## aluminum niobium oxide (AlNbO₄) (space group I4̄m2, No. 119), (001)-plane biaxial strain: -1%
PBEsol results
frequency of the lowest Γ-point optical mode (negative values denote imaginary frequencies): 176.5 cm⁻¹
κ_l,avg (300 K): 13.42 W/m-K
lattice thermal conductivity perpendicular to the c axis at 300 K: 15.76 W/m-K
c-axis phonon thermal conductivity κ_ph at T = 300 K: 8.733 W/m-K
orientation-averaged phonon thermal conductivity at 300 K for isotopically pure material: 13.43 W/m-K
observed: unstrained AlNbO4 (C2/m): thermal conductivity = 2 W/(m K) (polycrystal, 90.6% dense, 298 K, laser flash with DSC heat capacity)

## rock-salt TbN
HSE06 results
elastic tensor component C33: 344 GPa
elastic tensor component C44: 130 GPa
elastic tensor component C66: 130 GPa

## Hf₂Fe₇ intermetallic (space group C2/m, No. 12)
PBEsol results
atomic volume: 13.0 Å³/atom

## Sm₂BiHO (space group I4̄m2, No. 119)
HSE06 results
remark: 4f levels left out
calculated VBM–CBM gap: 0.00 eV

## WPt₂Ni intermetallic (space group I4/mmm, No. 139)
r2SCAN results
density ρ: 18.69 g/cm3
mean distance to the closest neighbouring atom: 2.691 Å
length of lattice vector a: 3.806 Å
lattice parameter c: 7.761 Å
mean Pt-site bond distance (CN = 12): 2.709 Å

## C6H8N10O10 (space group P-1), -0.8% biaxial strain in the (010) plane
B3PW91 results
calculated lowest direct bandgap: 3.934 eV

## magnesium cadmium oxide (MgCd₂O₃) (space group Cmc2₁, No. 36), electrons
r2SCAN + spin-orbit coupling results
maximum S²σ/τ at 300 K: 1.9 ×10¹⁰ W/(m K² s)
maximum S²σ/τ at 600 K: 5.4 ×10¹⁰ W/(m K² s)
maximum S²σ/τ at 900 K: 9.7 ×10¹⁰ W/(m K² s)

## Ag₄Zn₂Ga intermetallic (space group Cmmm, No. 65)
r2SCAN results
atomic volume: 17.0 Å³/atom

## ZrMn₄Al intermetallic (space group F4̄3m, No. 216), (110) face, outermost layer half a layer of Mn, subsurface ZrMn₂Al
r2SCAN results
vacuum work function: 3.87 eV

## NdCuO2 (space group R-3m)
r2SCAN results
remark: 4f levels left out
formation energy relative to the convex hull: 38 meV atom⁻¹
density ρ: 5.78 g/cm3

## C₃₂H₂₆N₂O₂S₄ (space group P1̄, No. 2)
r2SCAN+rVV10 results
average partial charge on carbon by Bader partitioning: 0.08 e
average partial charge on hydrogen by Bader partitioning: 0.04 e
average partial charge on oxygen by Bader partitioning: -1.19 e
average partial charge on nitrogen by Bader partitioning: -1.29 e
average partial charge on sulfur by Bader partitioning: 0.30 e

## Ba₂MnO₃F (space group P4/nmm, No. 129)
HSE06 results
maximum absolute site-projected moment within Mn spheres: 3.33 μ_B
maximum absolute site-projected moment within O spheres: 0.14 μ_B

## magnesium ruthenium oxide (MgRu₂O₆) (space group P4₂/mnm, No. 136), (210) face
r2SCAN results
surface energy γ: 1.31 J m⁻²

## thallium strontium chromium chloride (TlSrCrCl₆) (space group P3̄1c, No. 163)
r2SCAN+U+rVV10 shifted to the HSE06 gap results
static refractive index n(0): 1.84
high-frequency dielectric constant: 3.39
optical constant n at 589 nm: 1.90
Δn (long-wavelength limit): 0.017
Δn(589 nm): 0.015
Abbe value: 17

## RhZrTe2 (space group P21/c)
r2SCAN+rVV10 results
EFG V_zz (Rh): 7.81 ×10²¹ V/m²
EFG asymmetry parameter η at the Rh site: 0.16
EFG V_zz (Zr): 9.88 ×10²¹ V/m²
EFG asymmetry parameter η at the Zr site: 0.50
magnitude of e²qQ/h at the Zr site: 42.1 MHz
maximum zirconium nuclear quadrupole resonance (NQR) frequency: 12.1 MHz

## Ba₃NiRu₂Ir₃Sb₄As₂ (space group C2, No. 5)
PBEsol results
average DOS within approximately ±0.4 eV of the Fermi level: 0.601 states/eV per atom
enthalpy of mixing ΔH_mix from the F222 end members Ba₃NiRu₂Ir₃As₆ and Ba₃NiRu₂Ir₃Sb₆: 9.703 meV atom⁻¹

## iron thallium nitride (Fe₇TlN₂) (space group P4/mmm, No. 123)
SCAN results
remark: doubtful
formation energy per atom: -0.03 eV per atom

## TaRu₅ intermetallic (space group P6̄2m, No. 189)
r2SCAN results
length of lattice vector a: 4.756 Å
lattice parameter c: 4.347 Å
density ρ: 13.38 g/cm3
mean distance to the closest neighbouring atom: 2.682 Å

## Be2SnGeP4 (space group I-4), Li on Be's site, site 2c at 0 0.5 0.25, in the growth that favours it most
r2SCAN with HSE06 band edges results
midgap formation energy: 0.77 eV

## lithium cobalt iron oxide (Li₃CoFeO₅) (space group C2/m, No. 12)
HSE06 results
calculated VBM–CBM gap: 1.70 eV

## HgSnSTe (space group C2/m)
r2SCAN+SOC results
remark: doubtful: it includes the strain energy of another functional's geometry
formation energy per atom: -0.18 eV per atom

## Sr₆N₂Te₃ (space group R3̄c, No. 167)
r2SCAN+rVV10 and r2SCAN results
wavenumber of the most intense infrared band: 369 cm⁻¹
maximum IR mode intensity: 2710 km/mol
total IR intensity: 6713 km/mol
wavenumber of the highest-lying longitudinal polar phonon: 463 cm⁻¹

## RbNpF5 (space group C2/c)
r2SCAN results
calculated E_g (direct): 1.94 eV
calculated E_g^SOC: 1.85 eV

## orthorhombic GeS(001) contacted by cubic YIr₂(110)
r2SCAN+rVV10 with HSE06 band edges results
remark: this method failed a lab check: a barrier's change between two metals on one substrate
electron injection barrier: 0.970 eV
hole injection barrier: 0.719 eV

## SiSn (space group P63mc), -1.5% biaxial strain in the (0001) plane, other dimensions held
GFN1-xTB (tight binding) results
frequency of the lowest Γ-point optical mode (negative values denote imaginary frequencies): 16.31 cm⁻¹

## calcium scandium sulfide (CaSc₂S₄) (space group Pnma, No. 62)
r2SCAN results
closest Sc–S contact distance: 2.53 Å
closest Ca–S contact distance: 2.91 Å

## calcium titanium oxide (Ca₃Ti₂O₇) (space group Pbcn, No. 60)
r2SCAN shifted to the HSE06 gap results
direct absorption onset at α = 1 μm⁻¹: 4.31 eV
calculated optical absorption onset relative to E_g: 0.18 eV
direct absorption onset at α = 10 μm⁻¹: 4.71 eV
absorption coefficient at 589 nm from direct transitions: 0.00 per μm
ideal PCE at 0.5 μm absorber thickness (direct transitions only): 0.0 %

## ordered Hf₀.₈Zr₀.₂Ir (space group P4/mmm, No. 123)
PET-OMat-S (machine-learned potential) results
atomic volume: 17.6 Å³/atom

## InGa₅P₄As₂ (space group C222, No. 21), neutral P(Ga) defect (site 2 of 3), 24-atom cell, chemical potentials of the pure elements
PBEsol results
ΔE_f: 2.39 eV

## HfNiGa₂ intermetallic (space group I4mm, No. 107)
r2SCAN results
g(E_F): 0.34 per eV per atom

## K₁₀Po₄Se (space group I4/m, No. 87)
r2SCAN+rVV10 results
formation energy relative to the convex hull: 11 meV atom⁻¹
cohesion energy: 2.55 eV per atom
density ρ: 3.19 g/cm3
ΔH_f (incl. SOC): -1.049 eV per atom

## copper chromium selenide (CuCr₄Se₈) (space group F4̄3m, No. 216)
r2SCAN results
d ln M/d ln V: 0.60
hydrostatic bulk modulus: 57.2 GPa